Calculated properties

With r2SCAN meta-GGA, we obtain for La₂RhPd₃Al₄ (P4̄m2, tetragonal) (remark: metallic, and in good metals electrons carry most of the heat) a bulk over shear modulus of 5.07, a longitudinal sound speed of 4.39 km/s, a transverse sound speed of 1.73 km/s, a mean sound speed of 1.97 km/s, a Debye temperature of 218 K and a minimum lattice thermal conductivity of 0.61 W/(m K).
With r2SCAN meta-GGA, we obtain for GeNb₂O₆ (R3, rhombohedral) a bulk over shear modulus of 1.40, a longitudinal sound speed of 5.14 km/s, a transverse sound speed of 3.11 km/s, a mean sound speed of 3.44 km/s, a Debye temperature of 428 K and a minimum lattice thermal conductivity of 1.1 W/(m K).
With r2SCAN meta-GGA, we obtain for CaAuZnGa₂ (Imm2, orthorhombic) (remark: metallic, and in good metals electrons carry most of the heat) a bulk over shear modulus of 2.74, a longitudinal sound speed of 3.86 km/s, a transverse sound speed of 1.91 km/s, a mean sound speed of 2.14 km/s, a Debye temperature of 237 K and a minimum lattice thermal conductivity of 0.59 W/(m K).
With r2SCAN meta-GGA, we obtain for wurtzite-derived magnesium germanium nitride a bulk over shear modulus of 1.76, a longitudinal sound speed of 8.03 km/s, a transverse sound speed of 4.56 km/s, a mean sound speed of 5.07 km/s, a Debye temperature of 664 K and a minimum lattice thermal conductivity of 1.8 W/(m K).
Calculations on luzonite Ga3AlAs4 (P-43m) with r2SCAN meta-GGA yield a bulk over shear modulus of 1.56, a longitudinal sound speed of 5.27 km/s, a transverse sound speed of 3.10 km/s, a mean sound speed of 3.43 km/s, a Debye temperature of 361 K and a minimum lattice thermal conductivity of 0.79 W/(m K).
Calculations on Sr₂Ag₄Zn₃Sn (P4̄m2, tetragonal) with r2SCAN meta-GGA (remark: metallic, and in good metals electrons carry most of the heat) yield a bulk over shear modulus of 3.63, a longitudinal sound speed of 3.44 km/s, a transverse sound speed of 1.54 km/s, a mean sound speed of 1.74 km/s, a Debye temperature of 184 K and a minimum lattice thermal conductivity of 0.46 W/(m K).
With r2SCAN meta-GGA, we obtain for W₂Co₅Ir (Amm2, orthorhombic) (remark: metallic, and in good metals electrons carry most of the heat) a bulk over shear modulus of 1.84, a longitudinal sound speed of 5.48 km/s, a transverse sound speed of 3.08 km/s, a mean sound speed of 3.42 km/s, a Debye temperature of 444 K and a minimum lattice thermal conductivity of 1.2 W/(m K).
Calculations on Ti3NSe (Cmcm) with r2SCAN meta-GGA (remark: metallic, and in good metals electrons carry most of the heat) yield a bulk over shear modulus of 1.91, a longitudinal sound speed of 6.87 km/s, a transverse sound speed of 3.82 km/s, a mean sound speed of 4.25 km/s, a Debye temperature of 533 K and a minimum lattice thermal conductivity of 1.4 W/(m K).
Calculations on YTi₂Ru₃ (P4/mmm, tetragonal) with r2SCAN meta-GGA (remark: metallic, and in good metals electrons carry most of the heat) yield a bulk over shear modulus of 2.26, a longitudinal sound speed of 5.85 km/s, a transverse sound speed of 3.09 km/s, a mean sound speed of 3.45 km/s, a Debye temperature of 408 K and a minimum lattice thermal conductivity of 1.1 W/(m K).
Calculations on IrPdGe2 (Pmn21) with r2SCAN meta-GGA (remark: metallic, and in good metals electrons carry most of the heat) yield a bulk over shear modulus of 2.08, a longitudinal sound speed of 4.88 km/s, a transverse sound speed of 2.64 km/s, a mean sound speed of 2.95 km/s, a Debye temperature of 350 K and a minimum lattice thermal conductivity of 0.90 W/(m K).
With r2SCAN meta-GGA, we obtain for MoRhPt₆ (C2/m, monoclinic) (remark: metallic, and in good metals electrons carry most of the heat) a bulk over shear modulus of 2.45, a longitudinal sound speed of 4.80 km/s, a transverse sound speed of 2.47 km/s, a mean sound speed of 2.76 km/s, a Debye temperature of 334 K and a minimum lattice thermal conductivity of 0.89 W/(m K).
Calculations on Sr₂CaMg₉ (R3̄m, rhombohedral) with r2SCAN meta-GGA (remark: metallic, and in good metals electrons carry most of the heat) yield a bulk over shear modulus of 1.67, a longitudinal sound speed of 5.09 km/s, a transverse sound speed of 2.94 km/s, a mean sound speed of 3.26 km/s, a Debye temperature of 316 K and a minimum lattice thermal conductivity of 0.65 W/(m K).
Calculations on La₂Au₄ZnAl₃ (P4̄m2, tetragonal) with r2SCAN meta-GGA (remark: metallic, and in good metals electrons carry most of the heat) yield a bulk over shear modulus of 3.09, a longitudinal sound speed of 3.86 km/s, a transverse sound speed of 1.83 km/s, a mean sound speed of 2.06 km/s, a Debye temperature of 223 K and a minimum lattice thermal conductivity of 0.55 W/(m K).
Calculations on UOCl₂ (Pbam, orthorhombic) with r²SCAN+U yield a bulk over shear modulus of 1.92, a longitudinal sound speed of 3.10 km/s, a transverse sound speed of 1.72 km/s, a mean sound speed of 1.91 km/s, a Debye temperature of 200 K and a minimum lattice thermal conductivity of 0.45 W/(m K).
With r²SCAN+rVV10, we obtain for BaGaAlS4 (P4/nbm) a bulk over shear modulus of 1.77, a longitudinal sound speed of 4.41 km/s, a transverse sound speed of 2.50 km/s, a mean sound speed of 2.78 km/s, a Debye temperature of 282 K and a minimum lattice thermal conductivity of 0.61 W/(m K).
Calculations on (H₃O)(HF)F (P2₁/c, monoclinic) with r²SCAN+rVV10 yield a bulk over shear modulus of 2.07, a longitudinal sound speed of 4.05 km/s, a transverse sound speed of 2.20 km/s, a mean sound speed of 2.45 km/s, a Debye temperature of 372 K and a minimum lattice thermal conductivity of 1.2 W/(m K).
Calculations on Ba2MgGa4Ge3 (P-4m2) with r2SCAN meta-GGA (remark: metallic, and in good metals electrons carry most of the heat) yield a bulk over shear modulus of 2.22, a longitudinal sound speed of 3.76 km/s, a transverse sound speed of 1.99 km/s, a mean sound speed of 2.23 km/s, a Debye temperature of 231 K and a minimum lattice thermal conductivity of 0.52 W/(m K).
With r2SCAN meta-GGA, we obtain for Rh₅Ga₂Si (Pbam, orthorhombic) (remark: metallic, and in good metals electrons carry most of the heat) a bulk over shear modulus of 2.36, a longitudinal sound speed of 5.81 km/s, a transverse sound speed of 3.02 km/s, a mean sound speed of 3.38 km/s, a Debye temperature of 423 K and a minimum lattice thermal conductivity of 1.2 W/(m K).
Calculations on Ca₃Pd₂Zn₂As₄ (P3̄m1, trigonal) with r2SCAN meta-GGA (remark: metallic, and in good metals electrons carry most of the heat) yield a bulk over shear modulus of 2.14, a longitudinal sound speed of 4.65 km/s, a transverse sound speed of 2.50 km/s, a mean sound speed of 2.79 km/s, a Debye temperature of 300 K and a minimum lattice thermal conductivity of 0.70 W/(m K).
With r²SCAN+rVV10, we obtain for In8As7P (F-43m) a bulk over shear modulus of 2.10, a longitudinal sound speed of 4.27 km/s, a transverse sound speed of 2.30 km/s, a mean sound speed of 2.57 km/s, a Debye temperature of 253 K and a minimum lattice thermal conductivity of 0.54 W/(m K).
Calculations on BiMgF₆ (P3̄1c, trigonal) with r2SCAN meta-GGA yield a bulk over shear modulus of 1.37, a longitudinal sound speed of 3.61 km/s, a transverse sound speed of 2.20 km/s, a mean sound speed of 2.43 km/s, a Debye temperature of 300 K and a minimum lattice thermal conductivity of 0.77 W/(m K).
Calculations on LaRh₂Al₁₀ (Cmcm, orthorhombic) with r2SCAN meta-GGA (remark: metallic, and in good metals electrons carry most of the heat) yield a bulk over shear modulus of 1.53, a longitudinal sound speed of 6.77 km/s, a transverse sound speed of 4.00 km/s, a mean sound speed of 4.43 km/s, a Debye temperature of 518 K and a minimum lattice thermal conductivity of 1.3 W/(m K).
Measurements on Y2O3 (Ia-3) find a longitudinal speed of sound of 6.876 km/s (polycrystal, 99.99% dense, ultrasonic pulse-echo), a transverse speed of sound of 3.67 km/s (polycrystal, 99.99% dense, ultrasonic pulse-echo) and a Debye temperature of 460 K (approximate). Calculations on yttria (P2₁/m, monoclinic) with r2SCAN meta-GGA yield a bulk over shear modulus of 2.94, a longitudinal sound speed of 6.33 km/s, a transverse sound speed of 3.06 km/s, a mean sound speed of 3.44 km/s, a Debye temperature of 428 K and a minimum lattice thermal conductivity of 1.2 W/(m K).
Calculations on Y₆GeC₂Se₃ (C2/m, monoclinic) with r2SCAN meta-GGA (remark: metallic, and in good metals electrons carry most of the heat) yield a bulk over shear modulus of 1.45, a longitudinal sound speed of 5.56 km/s, a transverse sound speed of 3.33 km/s, a mean sound speed of 3.69 km/s, a Debye temperature of 393 K and a minimum lattice thermal conductivity of 0.87 W/(m K).
Calculations on Ti₄NiRu₃ (Pmmm, orthorhombic) with r2SCAN meta-GGA (remark: metallic, and in good metals electrons carry most of the heat) yield a bulk over shear modulus of 2.16, a longitudinal sound speed of 6.49 km/s, a transverse sound speed of 3.47 km/s, a mean sound speed of 3.88 km/s, a Debye temperature of 476 K and a minimum lattice thermal conductivity of 1.3 W/(m K).
With r²SCAN+rVV10, we obtain for InSnTe (R-3m) a bulk over shear modulus of 1.83, a longitudinal sound speed of 2.91 km/s, a transverse sound speed of 1.64 km/s, a mean sound speed of 1.82 km/s, a Debye temperature of 164 K and a minimum lattice thermal conductivity of 0.32 W/(m K).
With r2SCAN meta-GGA, we obtain for YNi₅Si₃ (Pnma, orthorhombic) (remark: metallic, and in good metals electrons carry most of the heat) a bulk over shear modulus of 2.36, a longitudinal sound speed of 6.43 km/s, a transverse sound speed of 3.35 km/s, a mean sound speed of 3.75 km/s, a Debye temperature of 477 K and a minimum lattice thermal conductivity of 1.3 W/(m K).
With r2SCAN meta-GGA, we obtain for VW₅Mo₄ (P4/mmm, tetragonal) (remark: metallic, and in good metals electrons carry most of the heat) a bulk over shear modulus of 2.16, a longitudinal sound speed of 5.69 km/s, a transverse sound speed of 3.04 km/s, a mean sound speed of 3.40 km/s, a Debye temperature of 406 K and a minimum lattice thermal conductivity of 1.1 W/(m K).
With r2SCAN meta-GGA, we obtain for Cu₂ZnO₄ (Fd3̄m, cubic) a bulk over shear modulus of 2.65, a longitudinal sound speed of 6.80 km/s, a transverse sound speed of 3.40 km/s, a mean sound speed of 3.82 km/s, a Debye temperature of 526 K and a minimum lattice thermal conductivity of 1.6 W/(m K).
Calculations on Sc5TaN6 (C2/m) with r2SCAN meta-GGA (remark: metallic, and in good metals electrons carry most of the heat) yield a bulk over shear modulus of 1.29, a longitudinal sound speed of 8.86 km/s, a transverse sound speed of 5.47 km/s, a mean sound speed of 6.03 km/s, a Debye temperature of 805 K and a minimum lattice thermal conductivity of 2.2 W/(m K).
Calculations on Ca4AgSnN2 (Amm2) with r2SCAN meta-GGA (remark: metallic, and in good metals electrons carry most of the heat) yield a bulk over shear modulus of 1.72, a longitudinal sound speed of 4.77 km/s, a transverse sound speed of 2.73 km/s, a mean sound speed of 3.03 km/s, a Debye temperature of 326 K and a minimum lattice thermal conductivity of 0.74 W/(m K).
Calculations on Zr3Co2NiAl3 (P-62m) with r2SCAN meta-GGA (remark: metallic, and in good metals electrons carry most of the heat) yield a bulk over shear modulus of 1.96, a longitudinal sound speed of 6.21 km/s, a transverse sound speed of 3.42 km/s, a mean sound speed of 3.81 km/s, a Debye temperature of 453 K and a minimum lattice thermal conductivity of 1.2 W/(m K).